First-principles data

According to PBEsol, tetragonal zircon BiVO4 (space group I41/amd) has an entropy at 298.15 K of 144.30 J/(mol K).

Experimentally, HfO2 (monoclinic, P21/c) at ambient pressure has a standard entropy of 59.4 J/(mol K) (298 K). At the PBEsol level, tetragonal hafnium dioxide (HfO2) (at 2.5 gigapascals) shows an entropy at 298.15 K of 59.37 J/(mol K).

Measurements on CuGaO2 (R-3m) find a standard entropy of 83.3 J/(mol K) (298 K). According to PET-OMAD-S (machine-learned potential), 2H-CuGaO2 (space group P63/mmc) has an entropy at 298.15 K of 87.60 J/(mol K).

At the r2SCAN level, Be₅Ti (space group P6/mmm, no. 191) shows an entropy at 298.15 K of 68.82 J/(mol K).

According to PET-OMAD-S (machine-learned potential), Ca₄SSe₃ (space group P4/mmm, no. 123) has an entropy at 298.15 K of 269.28 J/(mol K).

As measured, BaTiO3 (tetragonal, P4mm) at ambient pressure has a standard entropy of 108 J/(mol K). According to PBEsol, rhombohedral BaTiO3 (space group R3m) (at 16 GPa) has an entropy at 298.15 K of 97.10 J/(mol K).

At the PBEsol level, SrMg₂Bi₂ (space group P-3m1, no. 164) shows an entropy at 298.15 K of 209.65 J/(mol K).

According to PBEsol, NaNbSe₂ (space group P6₃/mmc, no. 194) has an entropy at 298.15 K of 123.76 J/(mol K).

According to r2SCAN, ZrAl2Si (space group I4/mmm) has an entropy at 298.15 K of 101.92 J/(mol K).

At the PBEsol level, ScS (scandium monosulphide) (space group P-6m2, no. 187) shows an entropy at 298.15 K of 50.70 J/(mol K).

At the PBEsol level, hexagonal Li3P (space group P63/mmc) shows an entropy at 298.15 K of 80.28 J/(mol K).

At the PBEsol level, MgCd₂O₃ (space group P-3m1, no. 164) shows an entropy at 298.15 K of 144.36 J/(mol K).

In the lab, Ca3N2 (Ia-3) shows a standard entropy of 25 cal/(mol K) (298 K). At the PBEsol level, Ca₃N₂ (tricalcium dinitride) (space group P6₃/mmc, no. 194) shows an entropy at 298.15 K of 123.35 J/(mol K).

According to r2SCAN, Zr₂S (space group P-3m1, no. 164) has an entropy at 298.15 K of 87.03 J/(mol K).

At the r2SCAN level, PtCu3 (space group P63/mmc) shows an entropy at 298.15 K of 139.48 J/(mol K).

At the PET-OMAD-S (machine-learned potential) level, MgAgP (space group P4/nmm, no. 129) shows an entropy at 298.15 K of 104.31 J/(mol K).

At the PET-OMAD-S (machine-learned potential) level, W₃Mo (space group P4/mmm, no. 123) shows an entropy at 298.15 K of 130.24 J/(mol K).

At the PET-OMAD-S (machine-learned potential) level, MoGeSi (space group I4mm, no. 107) shows an entropy at 298.15 K of 73.68 J/(mol K).

According to PET-OMAD-S (machine-learned potential), MgAs₂O₆ (space group P-31m, no. 162) has an entropy at 298.15 K of 129.87 J/(mol K).

Measurements on Bi2O2Se (I4/mmm) find a standard entropy of 179.9 J/(mol K) (298 K, temperature dependence of measured decomposition pressure). At the PBEsol level, Bi₂O₂Se (bismuth oxyselenide) (space group I4/mmm, no. 139) (at 5 gigapascals) shows an entropy at 298.15 K of 159.60 J/(mol K).

At the PBEsol level, Ta2Sn (space group I4/mmm) shows an entropy at 298.15 K of 111.60 J/(mol K).

Measurements on SiO2 (P3221) find a standard entropy of 41.5 J/(mol K) (α-quartz, 298.15 K). According to r2SCAN, alpha-quartz SiO2 (space group P3221) has an entropy at 298.15 K of 41.58 J/(mol K).

At the PET-OMAD-S (machine-learned potential) level, RuNi2Al3 (space group P4/mmm) shows an entropy at 298.15 K of 149.34 J/(mol K).

According to PET-OMAD-S (machine-learned potential), BaAg₂S₂ (space group I4/mmm, no. 139) has an entropy at 298.15 K of 215.05 J/(mol K).

According to PBEsol, HfZrC₂ (space group P4/mmm, no. 123) has an entropy at 298.15 K of 71.56 J/(mol K).

At the PBEsol level, CdGaAsS (space group R3m) shows an entropy at 298.15 K of 137.12 J/(mol K).

At the PBEsol level, PtO (platinous oxide) (space group P4₂/mmc, no. 131) shows an entropy at 298.15 K of 43.90 J/(mol K).

Measurements on NbB2 (P6/mmm) find a standard entropy of 37.4 J/(mol K) (hexagonal, 298 K). According to PET-OMAD-S (machine-learned potential), hexagonal niobium diboride (NbB2) has an entropy at 298.15 K of 40.65 J/(mol K).

According to r2SCAN, OsB (space group P-6m2) has an entropy at 298.15 K of 36.10 J/(mol K).

At the r2SCAN level, CuAl2-type Ta₂Ni (space group I4/mcm, no. 140) shows an entropy at 298.15 K of 105.30 J/(mol K).

According to PET-OMAD-S (machine-learned potential), TlAlPAs (space group R3m) has an entropy at 298.15 K of 132.32 J/(mol K).

At the r2SCAN level, Sr₃SSe₂ (space group P-3m1, no. 164) shows an entropy at 298.15 K of 229.98 J/(mol K).